Simulation summary

At the PBEsol level, Pd3CoPtNi5 intermetallic (Pm, no. 6) shows an a of 6.340 Å, a lattice parameter b of 2.629 Å, a c-axis length of 7.562 Å, a theoretical density of 11.76 g cm⁻³, a mean nearest-neighbor separation of 2.515 Å and an angle between the a and c axes of the conventional cell of 103.7 degrees.
At the vdW-DF-cx level, Ru2Ge3 (P-4c2) shows an a of 5.722 Å and a c-axis length of 9.248 Å. Experiment gives Ru2Ge3 (P-4c2) a = 5.709 Å (tetragonal Ru2Si3 type, x-ray diffraction).
According to r2SCAN+D3(BJ), the zirconium molybdenum sulfide ZrMoS4 (Pm, no. 6) (-1.5% isotropic strain within the (001) plane) has an a of 5.819 Å, a lattice parameter b of 3.288 Å, a c-axis length of 6.353 Å, a theoretical density of 4.514 g cm⁻³, a mean nearest-neighbor separation of 2.439 Å and a minimum first-shell distance around Mo of 2.413 Å.
At the r2SCAN level, La3Au3Al4Ga2 intermetallic (Cm, no. 8) shows an a of 7.506 Å, a lattice parameter b of 13.01 Å, a c-axis length of 6.076 Å, a theoretical density of 7.711 g cm⁻³, a mean nearest-neighbor separation of 2.737 Å and an angle between the a and c axes of the conventional cell of 114.3 degrees.
According to HSE06, Bi on the Ta site (BiTa) in wolframite-type ScTaO4 (1 of 4 replaced) has an a of 4.825 Å, a lattice parameter b of 5.714 Å, a c-axis length of 5.150 Å, a ⟨dNN⟩ (dopant site, 6-fold coordination) of 2.083 Å and a relative change in volume per atom of 1.832 %.
At the HSE06 level, α-cristobalite SiO2 (P41212, no. 92) (ε_[001] = +1%, uniaxial) shows an a of 5.072 Å, a c-axis length of 7.154 Å, a theoretical density of 2.169 g cm⁻³, a mean nearest-neighbor separation of 1.609 Å, a minimum first-shell distance around O of 1.609 Å and a first-shell O bond distance (max.) of 1.609 Å. As measured, unstrained SiO2 (cristobalite, P41212) has a density of 2.26 g/cm³ (X-ray density, phase in fly ash sintered at 1200 C, X-ray diffraction). As measured, unstrained SiO2 (low-cristobalite, P41212) has a = 4.973, c = 6.95 Å (X-ray diffraction).
At the r2SCAN level, MgGa2Te4 (P-42m) shows an a of 5.991 Å, a c-axis length of 6.332 Å, a theoretical density of 4.925 g cm⁻³ and a mean nearest-neighbor separation of 2.674 Å.
According to PBEsol, Hf2CrMn (Fm-3m) (-1% uniaxial strain along [111]) has an a of 6.329 Å, a theoretical density of 12.16 g cm⁻³, a mean nearest-neighbor separation of 2.715 Å, a minimum first-shell distance around Cr of 2.718 Å, a first-shell Cr bond distance (max.) of 2.748 Å and a mean ε_trans of 0.337 %.
According to r2SCAN, a 2D form of HfTiSSe3 has an a of 3.643 Å, a lattice parameter b of 6.302 Å and a z_max − z_min of the atomic positions of 3.151 Å.
At the PBEsol level, ZrTi2V6 intermetallic (C2/m, no. 12) shows an a of 9.342 Å, a lattice parameter b of 4.360 Å, a c-axis length of 6.708 Å, a theoretical density of 6.208 g cm⁻³, a mean nearest-neighbor separation of 2.528 Å and an angle between the a and c axes of the conventional cell of 105.3 degrees.
According to r2SCAN, Ru substituting for Co (next to 6 Co, 1 Mg and 7 Ti) in MgTi3Co4 (R-3m) (1 in 16) (remark: doubtful) has an a of 4.220 Å, a c-axis length of 20.70 Å, a ⟨dNN⟩ (dopant site, 14-fold coordination) of 2.760 Å and a relative change in volume per atom of 0.641 %.
According to r2SCAN, Hf5TaSiC3 (P3m1, no. 156) has an a of 3.223 Å, a c-axis length of 17.69 Å, a theoretical density of 11.87 g cm⁻³ and a mean nearest-neighbor separation of 2.334 Å.
According to r2SCAN, the lanthanum nickel germanide La3Ni3Ge2 (Cmcm, no. 63) has an a of 4.235 Å, a lattice parameter b of 10.30 Å, a c-axis length of 16.27 Å, a theoretical density of 6.905 g cm⁻³, a mean nearest-neighbor separation of 2.603 Å and a separation of the closest pair of atoms of 2.367 Å.
According to r2SCAN, the tantalum vanadium germanide Ta3V7Ge6 (P-62m, no. 189) has an a of 7.390 Å and a c-axis length of 4.952 Å.
According to HSE06, half-Heusler ScAuSn has an a of 6.461 Å, a theoretical density of 8.882 g cm⁻³, a mean nearest-neighbor separation of 2.798 Å, a minimum first-shell distance around Sn of 2.798 Å and a first-shell Sn bond distance (max.) of 2.798 Å. As measured, it has a = 6.422 Å (MgAgAs type, X-ray powder diffraction).
At the r2SCAN level, V5Pd intermetallic (P4/mmm, no. 123) (+1.6% isotropic strain within the (001) plane) shows an a of 3.049 Å, a c-axis length of 8.888 Å, a theoretical density of 7.256 g cm⁻³, a mean nearest-neighbor separation of 2.579 Å, a minimum first-shell distance around V of 2.541 Å and a first-shell V bond distance (max.) of 3.049 Å.
According to BEEF-vdW, Be (P63/mmc, no. 194) has an a of 2.264 Å and a c-axis length of 3.554 Å. As measured, Be (P63/mmc) has a = 2.29, c = 3.58 Å (hexagonal).
At the r2SCAN level, Mo3Pt5 intermetallic (Pmm2, no. 25) (ε_[100] = +3.6%, uniaxial) shows an a of 4.090 Å, a lattice parameter b of 5.438 Å, a c-axis length of 5.567 Å, a theoretical density of 16.94 g cm⁻³, a mean nearest-neighbor separation of 2.643 Å and a minimum first-shell distance around Pt of 2.671 Å.
At the r2SCAN level, Hf6NO (R-3) (at 1.5 GPa) shows an a of 5.543 Å, a c-axis length of 15.41 Å, a theoretical density of 13.38 g cm⁻³, a mean nearest-neighbor separation of 2.220 Å, a minimum first-shell distance around O of 2.249 Å and a first-shell O bond distance (max.) of 2.249 Å.
According to HSE06+D3, Zn2P2S6 (C2/m, no. 12) has an a of 5.897 Å, a lattice parameter b of 10.210 Å, a c-axis length of 6.590 Å and a β of 107.29 degrees. In the lab, it shows a = 5.958, b = 10.325, c = 6.765 Å (monoclinic layered, single crystal, single-crystal XRD, on the paper's own axes).
According to PBEsol, Ni7Cu2 intermetallic (P-62m, no. 189) has an a of 6.768 Å, a c-axis length of 2.417 Å, a theoretical density of 9.315 g cm⁻³ and a mean nearest-neighbor separation of 2.382 Å.
At the r2SCAN level, the manganese zinc carbide Mn3ZnC (Pm-3m, no. 221) shows an a of 3.972 Å, a theoretical density of 6.418 g cm⁻³, a mean nearest-neighbor separation of 2.150 Å and an average distance between C and its 6 nearest neighbours of 1.986 Å. As measured, Mn3ZnC (Pm-3m) has a = 3.925 Å (cubic antiperovskite).
At the r2SCAN level, Ga4NP2Sb (P3m1, no. 156) (ε_[1-100] = -1%, uniaxial) shows an a of 3.782 Å, a c-axis length of 12.68 Å, a theoretical density of 5.002 g cm⁻³, a mean nearest-neighbor separation of 2.236 Å, a minimum first-shell distance around N of 1.947 Å and a first-shell N bond distance (max.) of 1.947 Å.
At the HSE06 level, N-Nb2O5 (-3.6% isotropic strain within the (001) plane) shows an a of 27.62 Å, a lattice parameter b of 3.648 Å, a c-axis length of 17.69 Å, a theoretical density of 4.781 g cm⁻³, a mean nearest-neighbor separation of 1.827 Å and a minimum first-shell distance around O of 1.727 Å. Experiment gives unstrained Nb2O5 (phase not stated) a density of 4.6 g/cm³ (given as specific gravity).
According to HSE06+D3, AgAuN4Te2 (P-1, no. 2) (ε_[010] = -0.75%, uniaxial) has an a of 4.057 Å, a lattice parameter b of 6.439 Å, a c-axis length of 8.673 Å, a theoretical density of 4.568 g cm⁻³, a mean nearest-neighbor separation of 1.847 Å and a minimum first-shell distance around Te of 2.563 Å.
At the r2SCAN level, NbW6Al (P4/mmm) (+0.8% biaxial strain in the (001) plane) shows an a of 4.522 Å, a c-axis length of 6.320 Å, a theoretical density of 15.71 g cm⁻³, a mean nearest-neighbor separation of 2.754 Å, a minimum first-shell distance around Nb of 2.750 Å and a first-shell Nb bond distance (max.) of 2.750 Å.
According to r2SCAN+D3(BJ), NbWSSe3 (P3m1, no. 156) has an a of 3.347 Å, a c-axis length of 12.75 Å, a theoretical density of 7.327 g cm⁻³ and a mean nearest-neighbor separation of 2.519 Å.
According to r2SCAN, BaCdPt2In intermetallic (F222, no. 22) has an a of 6.341 Å, a lattice parameter b of 6.342 Å, a c-axis length of 11.94 Å, a theoretical density of 10.44 g cm⁻³ and a mean nearest-neighbor separation of 2.869 Å.
According to r2SCAN, MgPb3S2Se2 (R3m, no. 160) has an a of 4.151 Å, a c-axis length of 41.46 Å, a theoretical density of 6.990 g cm⁻³ and a mean nearest-neighbor separation of 2.905 Å.
According to r2SCAN, LaCoO3 (R-3c) has an a of 5.423 Å, a c-axis length of 12.97 Å, a theoretical density of 7.414 g cm⁻³, a mean nearest-neighbor separation of 2.023 Å and an average distance between Co and its 6 nearest neighbours of 1.926 Å. When it is measured, a = 5.379 Å (rhombohedral perovskite) and the density is 7280 kg/m³, or 7.28 g/cm³ (298 K, from lattice constants).
According to r2SCAN0, skutterudite CeFe4P12 has an a of 7.736 Å. Experimentally, it has a = 7.792 Å (filled skutterudite, X-ray diffraction).
At the r2SCAN level, Nb3Mo2Ru intermetallic (Cmmm, no. 65) (-1.5% isotropic strain within the (001) plane) shows an a of 4.451 Å, a lattice parameter b of 13.39 Å, a c-axis length of 6.467 Å, a theoretical density of 9.856 g cm⁻³, a mean nearest-neighbor separation of 2.745 Å and a minimum first-shell distance around Ru of 2.745 Å.